ZnTe in No. 129
functional: r2SCAN+rVV10
volume: 27.6 Å³/atom
experiment: ZnTe (F-43m): volume = 28.08 Å³/atom (diffraction)

CsRb2Na2SiP3 in No. 64
functional: LAK
volume: 28.2 Å³/atom

Y4Ni3Ga in No. 25
functional: r2SCAN
volume: 20.9 Å³/atom

TiW3B4 in Pmm2
functional: r2SCAN
volume: 10.3 Å³/atom

chalcopyrite CuAlS2
functional: BEEF-vdW
volume: 19.1 Å³/atom
experiment: volume = 18.38 Å³/atom (diffraction)

PdAu5Zn8 in I-4
functional: r2SCAN
volume: 16.1 Å³/atom

CdGa4Bi4S in No. 160
functional: PBEsol
volume: 30.3 Å³/atom

ScRu2Bi in No. 225
functional: r2SCAN
volume: 16.9 Å³/atom

Sb2O5 in Fdd2, -1% biaxial strain in the (001) plane
functional: PBEsol
volume: 14.4 Å³/atom
experiment: unstrained Sb2O5 (C2/c): volume = 11.37 Å³/atom (diffraction)

Ca2CoTeO6 in No. 14
functional: r2SCAN+U
volume: 11.8 Å³/atom

ScTi3N4 in Pm-3m
functional: r2SCAN
volume: 9.9 Å³/atom

FeRuN4 in P21212
functional: r2SCAN
volume: 8.3 Å³/atom

Cd2SeTe in P3m1
functional: HISS
volume: 31.6 Å³/atom

Ce6Mg23Sn in Fm-3m
functional: r2SCAN
volume: 26.1 Å³/atom
experiment: volume = 26.09 Å³/atom (298 K, diffraction)

Pd2Te in No. 62
functional: r2SCAN
volume: 19.0 Å³/atom

K2CaCl4 in No. 12, ε_biax = +1% in the (010) plane
functional: LDA
volume: 26.1 Å³/atom